Task: estimate the PBEsol+DMFT result for cubic Ni₄RuHf in F4̄3m.
Answer: Sommerfeld constant 33.594 mJ/(mol K²)

Q: What does r²SCAN give for orthorhombic PdTa₅ in Cmmm?
A: The energy above the hull (EAH) is 61 meV atom⁻¹, the E_coh is 7.39 eV/atom, the electronic DOS g(EF) is 0.86 per eV per atom, the Sommerfeld constant without mass enhancement is 12.12 mJ/(mol K²), the ρ is 16.09 g cm⁻³ and the ΔHf (incl. SOC) is -0.078 eV/atom.

Task: estimate the r²SCAN result for Ca2PdPt3Ga4 in P-4m2.
Answer: energy above the hull (EAH) 0.0 meV atom⁻¹, E_coh 4.59 eV/atom, electronic DOS g(EF) 0.48 per eV per atom, Sommerfeld constant without mass enhancement 11.2 mJ/(mol K²), ρ 9.35 g cm⁻³ and ΔHf (incl. SOC) -0.909 eV/atom

Q: What does r²SCAN give for monoclinic Ag₃RbSe₂ in C2/m?
A: The heat capacity at 50 K and constant volume is 91.8 J/(mol K), the heat capacity at 100 K and constant volume is 127.8 J/(mol K), the heat capacity at 200 K and constant volume is 143.4 J/(mol K), the heat capacity at 298 K and constant volume is 147.0 J/(mol K), the heat capacity at 600 K and constant volume is 148.8 J/(mol K) and the heat capacity at 1000 K and constant volume is 149.4 J/(mol K).

Task: estimate the r²SCAN result for orthorhombic In₂RhMg₃ in Cmmm.
Answer: energy above the hull (EAH) 56 meV atom⁻¹, E_coh 2.84 eV/atom, electronic DOS g(EF) 0.38 per eV per atom, Sommerfeld constant without mass enhancement 5.34 mJ/(mol K²) and ρ 5.72 g cm⁻³

Q: What does PBEsol+DMFT give for monoclinic V₂Cu₂Se₃S₃ in Pm?
A: The Sommerfeld constant is 17.20 mJ/(mol K²).

Q: What does PBEsol+DMFT give for MgCo2BiO6 in R3 (at 4 GPa)?
A: The Sommerfeld constant is 13.24 mJ/(mol K²).

Q: What does r²SCAN give for tetragonal Sn₃YLa₄ in I4/mcm?
A: The energy above the hull (EAH) is 0.0 meV atom⁻¹, the E_coh is 4.55 eV/atom, the electronic DOS g(EF) is 0.83 per eV per atom, the Sommerfeld constant without mass enhancement is 15.68 mJ/(mol K²), the ρ is 6.51 g cm⁻³ and the ΔHf (incl. SOC) is -0.852 eV/atom.

Q: What does r²SCAN give for ferroselite (iron diselenide) (FeSe2) (P = 2 GPa)?
A: The minimum optical phonon frequency ω_min at the Γ point (imaginary modes negative) is 153.8 cm-1, the average linear CTE at 300 K is 8.349 ppm/K, the thermodynamic Grüneisen parameter γth at 300 K is 1.473, the heat capacity Cp at 300 K is 68.22 J/(mol K) and the entropy at 298.15 K is 76.05 J/(mol K).
Experiment gives FeSe2 (ferroselite, Pnnm) at ambient pressure a standard entropy of 20.76 cal/(mol K) (298 K). Experiment gives FeSe2 (marcasite, Pnnm) at ambient pressure a heat capacity of 72.96 J/(mol K) (298.68 K).

Q: What does r²SCAN give for trigonal Al₂NbTi₃ in P3̄m1?
A: The energy above the hull (EAH) is 1 meV atom⁻¹, the E_coh is 4.97 eV/atom, the electronic DOS g(EF) is 0.98 per eV per atom, the Sommerfeld constant without mass enhancement is 13.86 mJ/(mol K²) and the ρ is 4.85 g cm⁻³.

Task: estimate the r²SCAN result for orthorhombic SnNiY in Pnma.
Answer: heat capacity at 50 K and constant volume 26.7 J/(mol K), heat capacity at 100 K and constant volume 54.0 J/(mol K), heat capacity at 200 K and constant volume 68.7 J/(mol K), heat capacity at 298 K and constant volume 72.0 J/(mol K), heat capacity at 600 K and constant volume 74.1 J/(mol K) and heat capacity at 1000 K and constant volume 74.7 J/(mol K)

Q: What does PBEsol+DMFT give for cubic SnNi₇ in Fm3̄m?
A: The Sommerfeld constant is 79.928 mJ/(mol K²).

Task: estimate the r²SCAN, quasi-harmonic to first order, at constant pressure, with the electrons' part, if any result for SrLu2O4 in Pnma.
Answer: constant-pressure heat capacity Cp at 300 K computed with the r2SCAN functional 148.4 J/(mol K)

Task: estimate the r²SCAN, quasi-harmonic to first order, at constant pressure, with the electrons' part, if any result for cubic Mg₂₃Ba₆Si in Fm3̄m.
Answer: constant-pressure heat capacity Cp at 300 K computed with the r2SCAN functional 747 J/(mol K)

Q: What does PBEsol+DMFT give for Fe4STe3 in P4mm (+1.5% biaxial strain in the (001) plane)?
A: The Sommerfeld constant is 60.544 mJ/(mol K²).

Q: What does PBEsol+DMFT give for orthorhombic NbW₂CN₂ in Imm2?
A: The Sommerfeld constant is 4.416 mJ/(mol K²).

Q: What does PBEsol+DMFT give for SrPd2SiP in I4mm?
A: The Sommerfeld constant is 4.450 mJ/(mol K²).

Q: What does GGA-PBEsol give for Al2H5F in C2?
A: The average linear CTE at 300 K is 13.91 ppm/K, the thermodynamic Grüneisen parameter γth at 300 K is 0.572, the heat capacity Cp at 300 K is 92.32 J/(mol K) and the entropy at 298.15 K is 75.640 J/(mol K).

Q: What does self-consistent phonons (a learned potential corrected by r²SCAN+rVV10, on DFT's structure as the potential relaxed it when warm) give for trigonal IrLiSe₂ in P3̄m1 (temperature: 300)?
A: The SCPH phonon free energy at 300 K using a machine-learned potential corrected to r2SCAN is -10.0 meV atom⁻¹, the vibrational entropy at 300 K by SCPH in a potential corrected to r2SCAN is 120.0 J/(mol K), the lowest temperature of dynamical stability from SCPH with an r2SCAN-corrected MLIP is 0.0 K and the SCPH anharmonicity σ at T = 300 K excluding zero-point fluctuations (interatomic potential corrected to the r2SCAN level) is 0.18.

Task: estimate the PET-OMAD-S (machine-learned potential) result for cubic magnesium iron hexahydride (Mg2FeH6) in Fm3̄m (P = 20 GPa).
Answer: minimum optical phonon frequency ω_min at the Γ point (imaginary modes negative) 304.7 cm-1, average linear CTE at 300 K 9.040 ppm/K, thermodynamic Grüneisen parameter γth at 300 K 1.471, heat capacity Cp at 300 K 89.496 J/(mol K) and entropy at 298.15 K 64.089 J/(mol K)
In experiments on Mg2FeH6 (Fm-3m) at ambient pressure, the linear thermal expansion coefficient is 19.5 10⁻⁶/K (powder, 295 K, high-temperature X-ray diffraction).

Q: What does r²SCAN give for hexagonal In₃PtPu₃Ge₂ in P6̄2m?
A: The energy above the hull (EAH) is 0.0 meV atom⁻¹, the E_coh is 4.07 eV/atom, the electronic DOS g(EF) is 0.79 per eV per atom, the Sommerfeld constant without mass enhancement is 16.65 mJ/(mol K²), the ρ is 11.38 g cm⁻³ and the ΔHf (incl. SOC) is -0.676 eV/atom.

Task: estimate the PBEsol+DMFT result for trigonal CrV₂S₄Se₂ in P3m1 (biaxially strained by +0.75% in the (0001) plane).
Answer: Sommerfeld constant 26.739 mJ/(mol K²)

Q: What does r²SCAN give for orthorhombic PtNb₅Ti₆ in Immm?
A: The energy above the hull (EAH) is 90 meV atom⁻¹, the E_coh is 5.64 eV/atom, the electronic DOS g(EF) is 1.45 per eV per atom, the Sommerfeld constant without mass enhancement is 41.2 mJ/(mol K²), the ρ is 7.74 g cm⁻³ and the ΔHf (incl. SOC) is -0.143 eV/atom.

Task: estimate the r²SCAN+U result for monoclinic MoGdBa₂O₆ in C2/m.
Answer: vibrational entropy at 50 K 28 J/(mol K), vibrational entropy at 100 K 87 J/(mol K), vibrational entropy at 200 K 191 J/(mol K), vibrational entropy at 298 K 270 J/(mol K), vibrational entropy at 600 K 428 J/(mol K) and vibrational entropy at 1000 K 551 J/(mol K)